Values from experiment

Researchers measured Ho2Sn2O7 (pyrochlore, Fd-3m, 88 atoms per cell) and found that its unit-cell volume is 1116 Å³.
Researchers measured Ba0.5Sr0.5MnO3 (alloy, 4H hexagonal perovskite, P63/mmc, 20 atoms per cell, 300 K, powder XRD) and found that its unit-cell volume is 244.5 Å³.
When C (hexagonal graphite, P63/mmc, 4 atoms per cell, 293 K, average of several determinations, X-ray diffraction) is measured, the unit-cell volume is 35.2 Å³.
Researchers measured C9H7ClN2O2 (P-1, 42 atoms per cell, 295 K, diffraction) and found that its unit-cell volume is 475.9 Å³.
When H4C6N3Cl (P-1, 28 atoms per cell, 100 K, diffraction) is measured, the unit-cell volume is 297.6 Å³.
When YVO4 (I41/amd, 24 atoms per cell, powder XRD) is measured, the unit-cell volume is 318.4 Å³.
When Na10Co4O9 (P-1, 46 atoms per cell, diffraction) is measured, the unit-cell volume is 648.6 Å³.
When C5H5S3 (P212121, Z = 8, 293 K, diffraction) is measured, the unit-cell volume is 1392 Å³.
When KNiCl3 (P63cm, 30 atoms per cell, diffraction) is measured, the unit-cell volume is 714 Å³.
When CuSO4 (Pnma, Z = 4, crystal structure refinement) is measured, the unit-cell volume is 272.7 Å³.
When TlBa2CaCu2O7 (tetragonal, P4/mmm, Z = 1) is measured, the unit-cell volume is 189 Å³.
Researchers measured Ce4Sb3 (I-43d, Z = 4, powder X-ray diffraction) and found that its unit-cell volume is 859.5 Å³.
When CaH4C4O6 (C2221, Z = 4, 298 K, diffraction) is measured, the unit-cell volume is 551.3 Å³.
When SrBr2 (Pnma, Z = 4, diffraction) is measured, the unit-cell volume is 451.8 Å³.
Researchers measured LiMn1.5Mg0.5O4 (alloy, cation-ordered spinel, P4332, 56 atoms per cell, powder, nominal composition, X-ray diffraction) and found that its unit-cell volume is 548.7 Å³.
Researchers measured Cu2ZnSnSe4 (I-4, Z = 2, XRD) and found that its unit-cell volume is 366.8 Å³.
Researchers measured C7NF5 (Cmce, Z = 8, 180 K, diffraction) and found that its unit-cell volume is 1342 Å³.
Researchers measured NdVO4 (zircon, I41/amd, Z = 4, powder XRD Rietveld) and found that its unit-cell volume is 345.9 Å³.
When GeF2 (P212121, 12 atoms per cell, diffraction) is measured, the unit-cell volume is 200.7 Å³.
Researchers measured Ba2UP2O10 (P-1, 30 atoms per cell, 293 K, diffraction) and found that its unit-cell volume is 465.7 Å³.
When BaH2CSO3F (P21/c, Z = 4, 150 K, diffraction) is measured, the unit-cell volume is 467.5 Å³.
Researchers measured NdAl7Au3 (R-3c, hexagonal axes, 66 atoms per cell, diffraction) and found that its unit-cell volume is 1193 Å³.
Researchers measured K3TbSi3H2O10 (Pnma, 76 atoms per cell, 180 K, diffraction) and found that its unit-cell volume is 1057 Å³.
When BaB6 (CaB6 type, Pm-3m, Z = 1) is measured, the unit-cell volume is 78.95 Å³.